## Zr6Fe16Si7 (Fm-3m, 116 atoms per cell, polycrystal, X-ray powder diffraction)
Lab-measured results
volume of the conventional unit cell: 1533 Å³, or 13.21 Å³ per atom

## TaTc (Pm-3m, Z = 1, diffraction)
Lab-measured results
volume of the conventional unit cell: 31.92 Å³, or 15.96 Å³ per atom

## NiTe2O5 (Pnma, Z = 8, diffraction)
Lab-measured results
volume of the conventional unit cell: 908.9 Å³, or 14.20 Å³ per atom

## CrB (Cmcm, Z = 4, diffraction)
Lab-measured results
volume of the conventional unit cell: 67.97 Å³, or 8.50 Å³ per atom

## C6H6ON2 (P21/c, 60 atoms per cell, 173 K, diffraction)
Lab-measured results
volume of the conventional unit cell: 579.5 Å³, or 9.66 Å³ per atom

## LaAl2BRu2 (P4/mmm, 6 atoms per cell, 295 K, diffraction)
Lab-measured results
volume of the conventional unit cell: 100.4 Å³, or 16.73 Å³ per atom

## InPS4 (I-4, 12 atoms per cell, diffraction)
Lab-measured results
volume of the conventional unit cell: 286.4 Å³, or 23.87 Å³ per atom

## AgAlS2 (chalcopyrite, I-42d, Z = 4, 298 K)
Lab-measured results
volume of the conventional unit cell: 333.3 Å³, or 20.83 Å³ per atom

## ZnPd5Se (P4/mmm, Z = 1, single crystal, 100 K, single-crystal synchrotron X-ray diffraction)
Lab-measured results
volume of the conventional unit cell: 107.1 Å³, or 15.30 Å³ per atom

## In6Ge2PtO9 (Fm-3m, 72 atoms per cell, single crystal, diffraction)
Lab-measured results
volume of the conventional unit cell: 1018 Å³, or 14.14 Å³ per atom

## Tl2CrO4 (Pnma, Z = 4, diffraction)
Lab-measured results
volume of the conventional unit cell: 501.5 Å³, or 17.91 Å³ per atom

## MgB2H6O7 (P42, Z = 4, diffraction)
Lab-measured results
volume of the conventional unit cell: 474.8 Å³, or 7.42 Å³ per atom